Formula, Symmetry, Case, Theory, Remark, Formation energy [eV per atom], measured
Sn3AsTe2, "I4/mmm, tetragonal", -, LDA, -, -0.1, -
DyErO2S, P3m1, -, r2SCAN, -, -3.6, -
Gd4Zr3O12, "P-1, triclinic", -, r2SCAN, -, -3.8, -
HfTi2NiSi4, Pm, -, WC, doubtful: it includes the strain energy of another functional's geometry, -0.6, -
BaCa2InO4F, "I4/mcm, tetragonal", -, SevenNet-0 (machine-learned potential), -, -2.6, -
Au2AgAl, "P4/mmm, tetragonal", -, r2SCAN, -, -0.2, -
Th2Fe2Si2C, C2/m, -, r2SCAN, -, -0.5, -
Co2PdSi2, "P4/mbm, tetragonal", -, rMS-RPBEl, doubtful: it includes the strain energy of another functional's geometry, -0.5, -
Na4NiPoO6, P-1, -, r2SCAN+U, -, -1.5, -
MgAg6In, Amm2, -, r2SCAN, -, -0.1, -
Zr3SBr7, P3m1, -, r2SCAN+rVV10, -, -1.6, -
LuInCl2Br4, "C2, monoclinic", -, SevenNet-l3i5+D3(BJ) (machine-learned potential), -, -1.7, -
GdBiOSe2, "P4/nmm, tetragonal", -, r2SCAN+rVV10, -, -1.9, -
LuYFe4, "F-43m, cubic", -, r2SCAN, -, 0.0, -
Sc3Ga2N5, "I-4m2, tetragonal", -, PBEsol, -, -1.2, -
MgHg3Se4, "P-43m, cubic", -, r2SCAN+rVV10, -, -0.5, -
Na11LiNb4O15(O2), Cm, -, HSE06, -, -2.2, -
ScTi2Cr3, "P4/mmm, tetragonal", -, SevenNet-l3i5 (machine-learned potential), not the ground state, 0.1, -
CsAsTeO6, "P312, trigonal", -, r2SCAN, -, -1.4, -
Sr2Ti3O8, "Cmmm, orthorhombic", -, HSE06, -, -3.2, -
CsLi2I2Cl, "Cmcm, orthorhombic", -, r2SCAN+rVV10, -, -1.7, -
Pt3SSe5, "P3m1, trigonal", -, r2SCAN+rVV10, -, -0.5, -
PoO2 (polonium(IV) oxide), "Fm-3m, cubic", -, r2SCAN, -, -1.0, formation enthalpy -60 kcal/mol (298 K)
CrRh6Sn, "P4/mmm, tetragonal", -, PBEsol, -, -0.2, -
GaN, P42/mnm, -, r2SCAN, -, -0.6, GaN (P63mc): formation enthalpy -130 kJ/mol (a quantity whose measured values have been debated)
RaLaBr4, C2/c, -, r2SCAN+rVV10, -, -2.3, -
RbInPo2, "I4/mcm, tetragonal", -, r2SCAN+rVV10, -, -0.7, -
Pb(SCN)Cl, Pnma, -, r2SCAN, -, -0.4, -
Sc3Ni4Ge4, "Immm, orthorhombic", -, r2SCAN, -, -0.8, -
Co2Pd, Pnma, -, r2SCAN, -, 0.1, -
chalcopyrite CdGeAs2, I-42d, -, r2SCAN+D3, -, -0.1, formation enthalpy -64.8 kJ/mol
Ca2AgSbS4, "Imma, orthorhombic", "Imma ordering, 62% unlike pairs", WC, doubtful: it includes the strain energy of another functional's geometry, -1.3, -